First-principles data

Compound	Symmetry	System	Functional	Result	experiment
Co$_2$BaP$_2$	I4/mmm	-	r2SCAN	E_above_hull 0.0 meV atom⁻¹; atomisation energy per atom 4.51 eV/atom; density of states at the Fermi level 0.48 per eV per atom; band-structure Sommerfeld coefficient γ$_{band}$ 5.65 mJ/(mol K²); ρ 5.90 g/cm³	-
RuTa$_2$	I4/mmm	-	r2SCAN	E_above_hull 15 meV atom⁻¹; atomisation energy per atom 7.74 eV/atom; density of states at the Fermi level 0.65 per eV per atom; band-structure Sommerfeld coefficient γ$_{band}$ 4.59 mJ/(mol K²); ρ 15.55 g/cm³; DFT+SOC formation energy -0.349 eV/atom	-
Mo3VS8	P-6m2	-0.75% biaxial strain in the (0001) plane	PBEsol+DMFT	coefficient of the T-linear term in the electronic heat capacity 11.74 mJ/(mol K²)	-
IrTi$_3$	Immm	-	r2SCAN	E_above_hull 5 meV atom⁻¹; atomisation energy per atom 5.90 eV/atom; density of states at the Fermi level 0.85 per eV per atom; band-structure Sommerfeld coefficient γ$_{band}$ 7.96 mJ/(mol K²); ρ 8.94 g/cm³; DFT+SOC formation energy -0.609 eV/atom	IrTi3 (Pm-3n): Sommerfeld coefficient 22.48 mJ/(mol K²) (from the heat capacity, on a polycrystal)